Computed values

| formula | space group | system | method | volume [Å³/atom] | lab value |
|---|---|---|---|---|---|
| CsLuSi4Te10 | I-4 | - | DFT-r2SCAN | 48 | - |
| Rb3Np(PO4)2 | C2/m | - | DFT-r2SCAN | 17 | - |
| YMgCuP2 | P3m1 | - | DFT-r2SCAN | 19 | - |
| Ca4InGe4 | C2/c | - | DFT-r2SCAN | 24 | - |
| RaMnAm2S5 | I4/mcm | - | DFT-r2SCAN | 24 | - |
| Hf7ZrO16 | P1 | - | PBE0 | 11 | - |
| Cs2In2O3 | P213 | - | r2SCAN+rVV10 | 23 | - |
| CoAgCu4 | Amm2 | 1 + 1 superlattice | EAM (force field) | 13 | - |
| NiRh2Cu | P4mm | - | DFT-r2SCAN | 12 | - |
| Nb2Ti3Si4 | P21/c | - | DFT-r2SCAN | 15 | - |
| rutile GeO2 | - | - | MS2 | 9 | volume = 9.26 Å³/atom (diffraction) |
| MgTlInSnS4 | I222 | - | DFT-PBEsol | 24 | - |